{"compound": "HfZrSi2O8", "space_group": "I-4, no. 82", "system": "biaxial ε_∥ = -1.2%, (001) plane", "method": "HSEsol", "calculated band gap [eV]": 6.1}
{"compound": "NH4Ga(NH3)F4", "space_group": "C2/m, no. 12", "method": "HSE", "calculated band gap [eV]": 7.3}
{"compound": "MnCmO4", "space_group": "I41/amd, no. 141", "method": "HSE", "calculated band gap [eV]": 3.0}
{"compound": "Ag2GeS3", "space_group": "Cmc21", "system": "on the r2SCAN structure", "measured": "band gap 1.98 eV (optical absorption edge)", "method": "HSE", "calculated band gap [eV]": 1.6}
{"compound": "MgCo4In6", "space_group": "I-42m, no. 121", "method": "r²SCAN", "calculated band gap [eV]": 0.0}
{"compound": "Ba2SrV2O8", "space_group": "R-3m", "method": "HSE", "calculated band gap [eV]": 5.4}
{"compound": "KAgMnBr5", "space_group": "C2/c, no. 15", "method": "r2SCAN+U+rVV10", "calculated band gap [eV]": 0.0}
{"compound": "PbCd2ZnSe4", "space_group": "P1, no. 1", "system": "P1-ordered, unlike-pair fraction 58%", "method": "HSE", "calculated band gap [eV]": 1.6}
{"compound": "CsNdHgSe3", "space_group": "Cmcm", "method": "HSE", "remark": "4f levels left out", "calculated band gap [eV]": 2.3}
{"compound": "Ag3Se4Cl", "space_group": "R3m", "method": "HSEsol", "calculated band gap [eV]": 1.4}
{"compound": "KBSe3", "space_group": "Cc, no. 9", "method": "HSE", "calculated band gap [eV]": 2.3}
{"compound": "Zn47Cr15Zr2N64", "space_group": "Cm, no. 8", "method": "HSE", "calculated band gap [eV]": 2.0}
{"compound": "Mg6MnAs2", "space_group": "P-62m, no. 189", "system": "-0.75% [0001] uniaxial strain", "method": "LDA", "calculated band gap [eV]": 0.0}
{"compound": "BaV2O5(SeO3)", "space_group": "Pnma", "system": "on the r2SCAN structure", "measured": "band gap 2.13 eV (powder, UV-vis diffuse reflectance)", "method": "HSE", "calculated band gap [eV]": 3.2}
{"compound": "Si (silicon)", "space_group": "C2/m, no. 12", "system": "(010) biaxial strain, ε_∥ = +3.6%, ε_⊥ = 0", "measured": "unstrained Si (diamond structure, Fd-3m): band gap 1.1 eV (0 K)", "method": "GGA-PBEsol", "calculated band gap [eV]": 0.5}
{"compound": "C6H6IP", "space_group": "P21/m, no. 11", "system": "-0.8% [010] uniaxial strain", "method": "HSE06+D3", "calculated band gap [eV]": 3.6}
{"compound": "Sr2ZnRuO6", "space_group": "P21/c, no. 14", "method": "HSE", "calculated band gap [eV]": 0.9}
{"compound": "AlInO3", "space_group": "C2/m", "method": "r²SCAN", "calculated band gap [eV]": 3.2}
{"compound": "CuAuTe2", "space_group": "I-42d, no. 122", "method": "HSE", "calculated band gap [eV]": 0.0}
{"compound": "CuSn2GaO4", "space_group": "C2/m, no. 12", "method": "HSE", "calculated band gap [eV]": 1.9}
{"compound": "PdZn8", "space_group": "I4/mmm, no. 139", "method": "r²SCAN", "calculated band gap [eV]": 0.0}
{"compound": "Mg6ZnCoO8", "space_group": "P4/mmm, no. 123", "method": "r2SCAN+U", "calculated band gap [eV]": 3.4}
{"compound": "Cu5TeS4", "space_group": "I-4m2, no. 119", "method": "r2SCAN+rVV10", "calculated band gap [eV]": 0.0}
{"compound": "C14H21NO3Si", "space_group": "P-1", "method": "HSE", "calculated band gap [eV]": 3.3}
{"compound": "RbNaN4", "space_group": "I41/amd", "method": "HSE", "calculated band gap [eV]": 0.0}
{"compound": "CsRb4P4", "space_group": "C2/m, no. 12", "method": "HSE", "calculated band gap [eV]": 0.5}
{"compound": "MgCd2O3", "space_group": "P3m1, no. 156", "method": "HSE", "calculated band gap [eV]": 1.2}
{"compound": "Cu2Cr3TiSe8", "space_group": "R-3m, no. 166", "method": "HSE", "calculated band gap [eV]": 0.0}
{"compound": "Bi2WO6", "space_group": "Aea2", "system": "-1.5% biaxial strain in the (001) plane", "method": "r2SCANh", "calculated band gap [eV]": 3.3}
{"compound": "Cd2AgAlTe4", "space_group": "I-42m, no. 121", "method": "HSE", "calculated band gap [eV]": 1.8}
{"compound": "CaGa3", "space_group": "Pm-3m, no. 221", "method": "HSE", "calculated band gap [eV]": 0.0}
{"compound": "AlSiTe", "space_group": "R-3m, no. 166", "method": "HSEsol", "calculated band gap [eV]": 1.4}